Calculated properties

| formula | space group | theory | remark | ΔH_f [eV per atom] | observed |
|---|---|---|---|---|---|
| HfMnTi₂ | Immm, #71 | r²SCAN | - | -0.1 | - |
| C₃Ca₇F₈N₆ | P2₁/m, #11 | r²SCANh | - | -2.6 | - |
| FeRu3 | P63/mmc | r²SCAN | - | 0.1 | - |
| Cu₂PbSn₃ | Pn-3m, #224 | r²SCAN | - | 0.1 | - |
| Ag4IBr3 | I-42m | r²SCAN+rVV10 | - | -0.3 | - |
| Al₂As₄In₃Sb | Imm2, #44 | WC | doubtful: it includes the strain energy of another functional's geometry | -0.3 | - |
| BiO₁₂Pa₃Tl₄ | Im-3m, #229 | r²SCAN | - | -2.4 | - |
| C₆H₉NO₄ | P2₁2₁2₁, #19 | r²SCAN+rVV10 | - | -0.5 | - |
| SbTe | P-3m1 | rev-vdW-DF2 | - | -0.1 | - |
| AlCa₂Rh₃Si₄ | P-4m2, #115 | r²SCAN | - | -0.8 | - |
| Ga₃In₂P₂Sb₃ | Cm, #8 | r²SCAN | - | -0.3 | - |
| Li₆Ni₅O₁₀ | P-1, #2 | r²SCAN+U | - | -1.5 | - |
| C₂CrTi | R-3m, #166 | r²SCAN+rVV10 | - | -0.5 | - |
| AsBrCa₂ | R-3m, #166 | r²SCAN | - | -1.8 | - |
| KCa2CeBr8 | P2/m | r²SCAN+U | - | -2.2 | - |
| Ag₂Mn₃ | I4/mmm, #139 | PET-OMat-S (machine-learned potential) | - | 0.2 | - |
| GaB2N2As | Fmm2 | HSE06 | doubtful: it includes the strain energy of another functional's geometry | -0.3 | - |
| GeSnY | Cmcm, #63 | rev-vdW-DF2 | - | -0.7 | - |
| OsN2 | Pnnm | HSE06 | - | 0.6 | - |
| As₂LaTi | R-3m, #166 | HSE06 | - | -1.3 | - |
| TiNiBi | Pmma | r²SCAN+rVV10 | - | -0.3 | - |
| CaAgCu4 | F-43m | GGA-PBEsol | - | -0.1 | - |
| Cl₂I₄K₂Re | C2/m, #12 | r²SCAN+rVV10 | - | -1.1 | - |
| GaSiTa₄V₆ | P-3m1, #164 | LDA | doubtful: it includes the strain energy of another functional's geometry | -0.3 | - |
| AlBaIn | I4/mmm, #139 | HSE06 | - | -0.3 | - |
| Cs₃F₆Ho | C2/m, #12 | r²SCAN | - | -3.6 | - |
| Pb₂S₄SnZn | C2/m, #12 | LDA | doubtful: it includes the strain energy of another functional's geometry | -0.5 | - |
| SnV₂ | I4/mmm, #139 | r²SCAN | - | -0.2 | - |
| α-MnAs | P63/mmc | B3LYP | - | -0.4 | formation enthalpy -56.9 kJ/mol (298.15 K) |
| perovskite potassium copper fluoride | I4/mcm, #140 | BEEF-vdW | - | -2.2 | - |
| Au₁₄GeIn | Amm2, #38 | r²SCAN | - | 0.0 | - |
| rock-salt SrS | Fm-3m | HSE06+D3 | - | -2.5 | formation enthalpy -473 kJ/mol (298 K, thermochemical tables) |